First-principles data

formula; symmetry; system; functional; remark; result; observed
La5Si3; I4/mcm; -; DFT (PBEsol); -; formation energy from the elements -0.6 eV atom⁻¹; -
cubic spinel CdIn2O4; -; under biaxial strain of +2.4% in the (111) plane; MACE-MPA-0 (machine-learned potential); -; atomic volume 15 Å³ per atom; unstrained CdIn2O4 (Fd-3m): volume 13.75 Å³/atom (diffraction)
Cs5P5Se12; P-4; -; r2SCAN0; -; calculated smallest direct gap 3.40 eV; optical gap 2.17 eV (approximate absorption edge)
NiRuSn4; I4/mcm; -; DFT (r2SCAN); -; formation energy from the elements -0.1 eV atom⁻¹; -
CaPdPtGe2; Cmme; As substituting for Ge (5-fold site), 1 in 12; MACE-MPA-0 (machine-learned potential); -; ΔE_sub -0.1 eV; -
Mg2RhGa; P63/mmc; -; DFT (r2SCAN); -; "ε′(633 nm) -1.1; Im(ε) at 633 nm 12"; -
Pt2Si; P31m; magnesium substituting for silicon (Mg_Si) (site 1 of 2), site fraction 1/9; DFT (PBEsol); -; "cell length a 6.559 angstrom; lattice parameter c 3.516 angstrom; avg. dopant–NN distance (9 neighbors) 2.596 angstrom; relative variation of the volume per atom 1.263 %"; -
Sc4Rh8Zn2InGa; I4/mmm; -; PET-OMat-S (machine-learned potential); -; softest optical mode frequency at q = 0 (negative if unstable) 100.7 cm^-1; -
Hf3SiN2; P63/mmc; (10-10) face; DFT (r2SCAN); -; work function Φ 3.0 eV; -
SrFeZnP; P4/nmm; -; r2SCAN+rVV10; -; "electric field gradient V_zz at Sr -5.99 ×10²¹ V/m²; EFG asymmetry parameter η at the Sr site 0.10; absolute value of eQV_zz/h at the strontium nucleus 44.2 MHz; highest nuclear quadrupole resonance frequency of strontium 7.36 MHz; electric field gradient V_zz at Fe -0.81 ×10²¹ V/m²; EFG asymmetry parameter η at the Fe site 0.94"; -
PtSe2O5; C2/c; -; r2SCAN+rVV10; -; atomic volume 14 Å³ per atom; -
Cu2InGaTe4; I-4; -; r2SCAN+rVV10 and r2SCAN; -; "Fröhlich coupling constant α for electrons 0.084; binding energy of the electron polaron 1.8 meV; polaronic electron mass 0.067 mₑ; Fröhlich α (holes) 0.205; hole polaron binding energy 4.5 meV; mean polar LO phonon energy 22 meV"; -
InGaO2; R-3m; holes; HSE06 + spin-orbit coupling; -; "Seebeck coefficient at 900 K and a carrier concentration of 1e+18 cm⁻³ 67 μV/K; Seebeck coefficient at 900 K and a carrier concentration of 1e+19 cm⁻³ 77 μV/K; Seebeck coefficient at 900 K and a carrier concentration of 1e+20 cm⁻³ 81 μV/K"; -
C9H10ClNO; P-1; -; r2SCAN+rVV10; -; "C24 1.4 GPa; C25 -1.2 GPa; C26 -3.0 GPa; C34 -4.9 GPa; C35 -1.1 GPa; C36 3.4 GPa"; -
GdRh5; P6/mmm; -; DFT (r2SCAN); -; net magnetic moment μ 1.1 Bohr magnetons per atom; -
Ni3Cu2Al; P-3m1; (0001) face, 12.3 Å slab; r2SCAN+rVV10; -; work function Φ 5.0 eV; -
ScPt5; Cmmm; -; DFT (r2SCAN); -; "Sc 3d orbital occupancy per atom 1.8; Sc 3d-band center vs. E_F (occupied states) -3.27 eV; Pt 5d orbital occupancy per atom 9.0; Pt 5d-band center vs. E_F (occupied states) -3.39 eV"; -
In3Ga2Sn3; Immm; -; DFT (r2SCAN); -; "R(450 nm) 89 %; R(550 nm) 88 %; R(633 nm) 87 %; R(650 nm) 87 %"; -
LaCO; C2/m; -; DD-RSH-CAM; -; calculated energy band gap 5.5 eV; -
Tl2Cu2AuBr6; P-1; -; r2SCAN+rVV10; -; "effective electron mass along a direction 5° from [010] 1.2 mₑ; m_e* (23° from [101]) 9.5 mₑ; m_e* (16° from [10−1]) 16 mₑ"; -
MgCdGe2P4; I-4; electrons; HSE06 + spin-orbit coupling; -; maximum PF/τ at 300 K with a Seebeck coefficient of at least 100 μV/K in magnitude 18 ×10¹⁰ W/(m K² s); -
MgZnO2; Pna21; Mg 2p3/2 core level; hybrid DFT (HSE06); -; binding energy with respect to the top of the valence band 46.73 eV; -
Ga2Ti7O6; C2/m; Bi in dilute solid solution; DFT (r2SCAN); it replaces Ga; "enthalpy of solution at saturation 1.81 eV; solute relaxation volume 9.1 Å³ per solute atom"; -
SrB6; Pm-3m; -; revPBE; -; formation energy from the elements -0.4 eV atom⁻¹; formation enthalpy -50.4 kcal/mol (298 K)
cristobalite-type BPO4; I-4; -; rVV10; -; atomic volume 11 Å³ per atom; volume 10.38 Å³/atom (diffraction)
Mg3Zn2O5; C2/m; under biaxial strain of +1.5% in the (010) plane, other dimensions fixed; DFT (r2SCAN); -; softest optical mode frequency at q = 0 (negative if unstable) 131.0 cm^-1; -
Cs2TeBr6(100) (Fm-3m) on top of BaTiO3(100) (P4mm); -; -; r2SCAN+rVV10 with HSE06 band edges; -; "valence band step from BaTiO3 to Cs2TeBr6 -0.828 eV; conduction band step from BaTiO3 to Cs2TeBr6 -1.68 eV"; -
InSbS4; P2/m; conduction-band electrons; r2SCAN + spin-orbit coupling; The undoped crystal's own electrons and holes change the coefficient by 10 μV/K or more up to 10¹⁸ per cm³ at 600 K and up to 10¹⁹ at 900 K, and the second set's often at heavier doping and lower temperature too. Those values hang on the gap, and on giving electrons and holes the same relaxation time. r2SCAN usually makes a gap too narrow. HSE06 gives these bands a gap of 1.13 eV; maximum PF/τ at 600 K with a Seebeck coefficient of at least 100 μV/K in magnitude 15 ×10¹⁰ W/(m K² s); -
InGa2BP4; R3m; -; DFT (r2SCAN); without LO-TO splitting; ω_max(Γ) 724 cm^-1; -
Ba3Sc4O9; R-3m; conduction-band electrons; HSE06 + spin-orbit coupling; -; "Seebeck coefficient at 600 K and a carrier concentration of 1e+18 cm⁻³ -753 μV/K; Seebeck coefficient at 600 K and a carrier concentration of 1e+19 cm⁻³ -555 μV/K; Seebeck coefficient at 600 K and a carrier concentration of 1e+20 cm⁻³ -356 μV/K; Seebeck coefficient at 600 K and a carrier concentration of 1e+21 cm⁻³ -160 μV/K"; -
AgVO(AsO4); C2/c; -; r2SCAN+U; -; average spin moment per V atom including induced moments 1 μ_B; -
KAsF6; R-3; p-type carriers; r2SCAN + spin-orbit coupling; The holes are so heavy that they may hop rather than move in bands, which the calculation assumes; "Seebeck coefficient at 300 K and a carrier concentration of 1e+18 cm⁻³ 781 μV/K; Seebeck coefficient at 300 K and a carrier concentration of 1e+19 cm⁻³ 583 μV/K; Seebeck coefficient at 300 K and a carrier concentration of 1e+20 cm⁻³ 385 μV/K; Seebeck coefficient at 300 K and a carrier concentration of 1e+21 cm⁻³ 195 μV/K"; -